Crystal	Space group	System	Theory	Remark	Result	observed
zinc-blende cadmium sulfide	F-43m	under biaxial strain of -1.2% in the (001) plane	revTPSS	-	volume per atom 25.6 A^3/atom	unstrained CdS (F-43m): volume 24.81 Å³/atom (diffraction)
wurtzite AlN	P63mc	+1% biaxial strain in the (0001) plane	DFT (PBEsol)	-	second-order elastic constant C13 102.9 GPa; second-order elastic constant C33 326.8 GPa; second-order elastic constant C44 115.6 GPa; strain-induced change in total energy 2.831 meV/atom; half-trace of the in-plane stress tensor (compression negative) 4.337 GPa; Poisson's ratio (Hill) 0.241	unstrained AlN (P63mc): C13 99 GPa, Poisson's ratio 0.238 (ceramic, hot pressed, 1% porosity); unstrained AlN (hexagonal, P63mc): C44 123 GPa (single crystal, extracted by fitting measured SAW data, surface acoustic wave velocities); unstrained AlN (wurtzite, P63mc): C33 395 GPa
gasparite-(La) (lanthanum arsenate)	-	-	r2SCAN meta-GGA	without LO-TO splitting	top zone-centre optical mode 866 cm^-1	-
Cs3Zr2Cl9	R-3c	-	r2SCAN+rVV10	-	D_calc 3.61 g/cm³; E_hull (compound itself excluded from the hull) 8 meV/atom; energy of cohesion 4.18 eV per atom	-
niobium disulfide (NbS2)	R-3m	isolated sheet, 1 monolayer	PBE+D3(BJ)	-	cleavage energy Ecl 0.52 J/m2	-
Ag3VS4	P-43m	-	G0W0 with the Bethe-Salpeter equation (from r2SCAN)	-	lowest direct exciton energy (G0W0+BSE) 1.49 eV; calculated excitonic binding energy entering the optical bandgap 0.51 eV	-
B1 magnesium selenide	-	-	r2SCAN+rVV10	-	Fröhlich polaron mass for electrons 0.370 m_e; hole large-polaron effective mass 1.343 m_e; electron Fröhlich coupling constant α 1.16; large-polaron binding energy Ep (electrons) 46.5 meV; Fröhlich coupling constant for holes 2.10; Eb of the large hole polaron 85.2 meV	-
Na3V5O14	P31m	-	HSE06 hybrid DFT	-	calculated energy band gap 3.64 eV	-
HfSSe	P3m1	sheet, 3 layers	PET-OMat-S+D3(BJ) (machine-learned potential)	-	cleavage energy Ecl 0.43 J/m2	-
LiSi2P3	Imm2	-	HSE06+D3	-	volume per atom 18.1 A^3/atom	-
Tl2HgI4	I-42m	-	r2SCAN meta-GGA	-	formation enthalpy -0.59 eV per atom	-
SrMg2Ir2	I4/mmm	-	r2SCAN meta-GGA	-	volume per atom 21.1 A^3/atom	-